r²SCAN gives antifluorite Rh2As an elastic shear modulus of 80 GPa and a Young's modulus E of 213 GPa.
r²SCAN predicts that AlIrZrMg (#216) has a pressure derivative of the band gap of 16.5 meV/GPa, a calculated ∂E_g/∂(ln V) of -2.48 eV, a calculated rate of change of the minimum vertical gap with the natural logarithm of volume of -2.22 eV and a bulk modulus of 150 GPa.
BEEF-vdW gives BaAu2O4 (I41/a) (+1.2% uniaxial strain along [001]) an atomic volume of 16.1 Å³/atom. As measured, unstrained BaAu2O4 (I41/a) has a volume of 15.14 Å³/atom (diffraction).
r2SCAN+rVV10 gives barium tungstate (001) on CZTS(001), coincidence cell 2 a separation work of 0.727 J/m^2, a minimum interfacial distance of 2.06 Å and an interface dipole potential step ΔV of -1.17 eV.
r²SCAN predicts that V3Ni (Pm-3n) has an electronic DOS in a window of about ±0.4 eV centered on the Fermi energy of 1.279 states/eV per atom.
r²SCAN gives Ca2La3Rh2 (C2/m) a n(La 5d) per atom summed over filled states of 2.3, an occupied La 5d band center relative to the Fermi level of -1.70 eV, a n(La 4f) per atom summed over filled states of 0.2, an occupied La 4f band center relative to the Fermi level of -1.92 eV, a n(Rh 4d) per atom summed over filled states of 8.5 and an occupied Rh 4d band center relative to the Fermi level of -2.44 eV.
HSE06 predicts that Ti2PbBaO6 (#38) has a calculated smallest direct gap of 3.776 eV.
r²SCAN gives the (102) face of Co2MoHfSi2 (#26) (remark: on the HfSi side of (102), next to Co, Hf and Si) a r2SCAN E_act for surface dissociation of N2 (gas-phase initial state) of 0.12 eV.
r²SCAN predicts that Cu8Rb3S6 (#12) has a Cu 3d PDOS at E_F (states/eV/Cu atom) of 0.34 and a S 3p PDOS at E_F (states/eV/S atom) of 0.48.
r²SCAN predicts that ordered V3Sn0.75Ge0.25 (#47) has a cohesive energy per atom of 4.53 eV/atom, a calculated density of 7.25 g/cc and a formation energy per atom including spin-orbit coupling of -0.174 eV/atom.
r²SCAN predicts that AlCuSiSe4 (#82) has a bulk modulus divided by modulus of rigidity of 1.72, a longitudinal wave velocity of 4.28 km/s, a v_t of 2.45 km/s, a Debye sound velocity v_D of 2.72 km/s, a Debye characteristic temperature of 284 K and an amorphous limit of the lattice thermal conductivity of 0.63 W/(m K).
r²SCAN gives Ba4Al6O14 (#160) a bulk elastic modulus of 78 GPa.